[r2SCAN+rVV10] AgSe2O5 (C2/c): heat capacity C_v at 50 K = 39.2 J/(mol K), heat capacity C_v at 100 K = 76.8 J/(mol K), heat capacity C_v at 200 K = 127.2 J/(mol K), heat capacity C_v at 298 K = 154.4 J/(mol K), heat capacity C_v at 600 K = 184.8 J/(mol K), heat capacity C_v at 1000 K = 193.6 J/(mol K)
[r2SCAN+rVV10] BaSrMgAs2 (Cmc21): heat capacity C_v at 50 K = 49.0 J/(mol K), heat capacity C_v at 100 K = 90.5 J/(mol K), heat capacity C_v at 200 K = 113.5 J/(mol K), heat capacity C_v at 298 K = 119.5 J/(mol K), heat capacity C_v at 600 K = 123.5 J/(mol K), heat capacity C_v at 1000 K = 124.0 J/(mol K)
[DFT (r2SCAN)] Li4SrN2 (I41/amd): heat capacity C_v at 50 K = 15.4 J/(mol K), heat capacity C_v at 100 K = 47.6 J/(mol K), heat capacity C_v at 200 K = 104.3 J/(mol K), heat capacity C_v at 298 K = 133.7 J/(mol K), heat capacity C_v at 600 K = 162.4 J/(mol K), heat capacity C_v at 1000 K = 170.1 J/(mol K)
[r2SCAN+rVV10] La3In5S12 (Ia-3d): heat capacity C_v at 50 K = 144 J/(mol K), heat capacity C_v at 100 K = 294 J/(mol K), heat capacity C_v at 200 K = 422 J/(mol K), heat capacity C_v at 298 K = 460 J/(mol K), heat capacity C_v at 600 K = 488 J/(mol K), heat capacity C_v at 1000 K = 496 J/(mol K)
[r2SCAN+rVV10] MgIn4SnSe8 (R3m): heat capacity C_v at 50 K = 148 J/(mol K), heat capacity C_v at 100 K = 260 J/(mol K), heat capacity C_v at 200 K = 322 J/(mol K), heat capacity C_v at 298 K = 336 J/(mol K), heat capacity C_v at 600 K = 346 J/(mol K), heat capacity C_v at 1000 K = 349 J/(mol K)
[r2SCAN+U] Ca2Cr2O7 (P-1): heat capacity C_v at 50 K = 31 J/(mol K), heat capacity C_v at 100 K = 91 J/(mol K), heat capacity C_v at 200 K = 167 J/(mol K), heat capacity C_v at 298 K = 207 J/(mol K), heat capacity C_v at 600 K = 252 J/(mol K), heat capacity C_v at 1000 K = 265 J/(mol K)
[r2SCAN+rVV10] PbCl2-type europium(II) chloride (EuCl2): heat capacity C_v at 50 K = 29.1 J/(mol K), heat capacity C_v at 100 K = 54.0 J/(mol K), heat capacity C_v at 200 K = 68.4 J/(mol K), heat capacity C_v at 298 K = 71.7 J/(mol K), heat capacity C_v at 600 K = 74.1 J/(mol K), heat capacity C_v at 1000 K = 74.4 J/(mol K) [experiment: heat capacity 75.21 J/(mol K) (298 K, adiabatic calorimetry)]
[r2SCAN+rVV10] AgInSnSe4 (Imma): heat capacity C_v at 50 K = 72.1 J/(mol K), heat capacity C_v at 100 K = 129.5 J/(mol K), heat capacity C_v at 200 K = 161.0 J/(mol K), heat capacity C_v at 298 K = 168.0 J/(mol K), heat capacity C_v at 600 K = 172.9 J/(mol K), heat capacity C_v at 1000 K = 174.3 J/(mol K)